Calculated properties

At the DFT-r2SCAN level, MgRhIn3 [Cmcm, no. 63] shows an energy above hull of 126 meV/atom, a cohesive energy of 3.11 eV/atom, a states at Fermi level of 0.37 per eV per atom, an unenhanced Sommerfeld coefficient of 4.30 mJ/(mol K²) and a density of 7.42 g/cm³.
According to DFT-r2SCAN, ordered Mg0.4Cd0.2Zn0.4S [I-4m2, no. 119] has an isochoric heat capacity (50 K) of 11.6 J/(mol K), an isochoric heat capacity (100 K) of 24.8 J/(mol K), an isochoric heat capacity (200 K) of 39.6 J/(mol K), an isochoric heat capacity (298 K) of 44.8 J/(mol K), an isochoric heat capacity (600 K) of 48.6 J/(mol K) and an isochoric heat capacity (1000 K) of 49.4 J/(mol K).
When Ru2Si (Pnma) is measured, the density is 9.749 g/cm³ (X-ray). According to DFT-r2SCAN, Ru2Si [Pnma, no. 62] has an energy above hull of 39 meV/atom, a cohesive energy of 6.15 eV/atom, a states at Fermi level of 0.73 per eV per atom, an unenhanced Sommerfeld coefficient of 5.13 mJ/(mol K²) and a density of 9.81 g/cm³.
At the PBEsol+DMFT level, V2Sn [I4/mmm] (at 6 GPa) shows an electronic heat capacity coefficient γ of 6.714 mJ/(mol K²).
According to DFT-r2SCAN, BiRhO3 [R3c, no. 161] has a vibrational entropy (50 K) of 10.5 J/(mol K), a vibrational entropy (100 K) of 32.0 J/(mol K), a vibrational entropy (200 K) of 75.0 J/(mol K), a vibrational entropy (298 K) of 111.5 J/(mol K), a vibrational entropy (600 K) of 188.5 J/(mol K) and a vibrational entropy (1000 K) of 250.0 J/(mol K).
At the DFT-r2SCAN level, SrNi2 [C2/m, no. 12] shows an energy above hull of 105 meV/atom, a cohesive energy of 3.64 eV/atom, a states at Fermi level of 0.68 per eV per atom, an unenhanced Sommerfeld coefficient of 4.80 mJ/(mol K²) and a density of 5.88 g/cm³.
At the PBEsol+DMFT level, Pt2Ni [P-3m1, no. 164] shows an electronic heat capacity coefficient γ of 19.086 mJ/(mol K²).
According to DFT-r2SCAN, Sc2V4In3C3 [C2/c, no. 15] has an energy above hull of 43 meV/atom, a cohesive energy of 5.28 eV/atom, a states at Fermi level of 0.56 per eV per atom, an unenhanced Sommerfeld coefficient of 15.8 mJ/(mol K²) and a density of 6.35 g/cm³.
At the r2SCAN+rVV10 level, Ba5P5Br3 [C2/m, no. 12] shows an energy above hull of 5 meV/atom, a cohesive energy of 4.21 eV/atom, a states at Fermi level of 0.13 per eV per atom, an unenhanced Sommerfeld coefficient of 4.0 mJ/(mol K²) and a density of 4.24 g/cm³.
Experimentally, LiFeAs (P4/nmm) has a Sommerfeld coefficient of 9.99 mJ/(mol K²) (above the critical temperature, by relaxation calorimetry, on a single crystal). According to DFT-r2SCAN, lithium iron arsenide (LiFeAs) [P4/nmm, no. 129] has an energy above hull of 0.0 meV/atom, a cohesive energy of 3.53 eV/atom, a states at Fermi level of 0.08 per eV per atom, an unenhanced Sommerfeld coefficient of 0.54 mJ/(mol K²) and a density of 4.84 g/cm³.
According to DFT-r2SCAN, Ca2Y3S6 [C2/m, no. 12] has an energy above hull of 4 meV/atom, a cohesive energy of 5.52 eV/atom, a states at Fermi level of 0.24 per eV per atom, an unenhanced Sommerfeld coefficient of 6.2 mJ/(mol K²) and a density of 3.40 g/cm³.
At the DFT-r2SCAN level, Sc3CoGa3Sn2 [P-62m, no. 189] shows an energy above hull of 38 meV/atom, a cohesive energy of 4.08 eV/atom, a states at Fermi level of 0.37 per eV per atom, an unenhanced Sommerfeld coefficient of 7.83 mJ/(mol K²), a density of 6.22 g/cm³ and a formation energy with spin-orbit coupling of -0.545 eV/atom.
According to PBEsol+DMFT, RhCo2Ni2Al5 [P4/mmm, no. 123] has an electronic heat capacity coefficient γ of 13.81 mJ/(mol K²).
At the r2SCAN+rVV10 level, NbSbF10 [P-1, no. 2] shows an isochoric heat capacity (50 K) of 64 J/(mol K), an isochoric heat capacity (100 K) of 131 J/(mol K), an isochoric heat capacity (200 K) of 202 J/(mol K), an isochoric heat capacity (298 K) of 239 J/(mol K), an isochoric heat capacity (600 K) of 280 J/(mol K) and an isochoric heat capacity (1000 K) of 292 J/(mol K).
According to r2SCAN+U, MnIrO4 [I4_1md, no. 109] has an energy above hull of 16 meV/atom, a states at Fermi level of 0.31 per eV per atom, an unenhanced Sommerfeld coefficient of 4.32 mJ/(mol K²), a density of 8.49 g/cm³ and a formation energy with spin-orbit coupling of -1.442 eV/atom.
Experiment gives CrO2 (P42/mnm) a cohesive energy of 5.16 eV per atom and a Sommerfeld coefficient of 2.499 mJ/(mol K²) (fit including T^3/2 magnon term, specific heat). Experiment gives CrO2 (tetragonal, P42/mnm) a density of 4.89 g/cm³ (298 K). According to DFT-r2SCAN, chromium(IV) oxide (CrO2) [Pnma, no. 62] has an energy above hull of 71 meV/atom, a cohesive energy of 5.17 eV/atom, a states at Fermi level of 0.19 per eV per atom, an unenhanced Sommerfeld coefficient of 1.32 mJ/(mol K²) and a density of 4.50 g/cm³.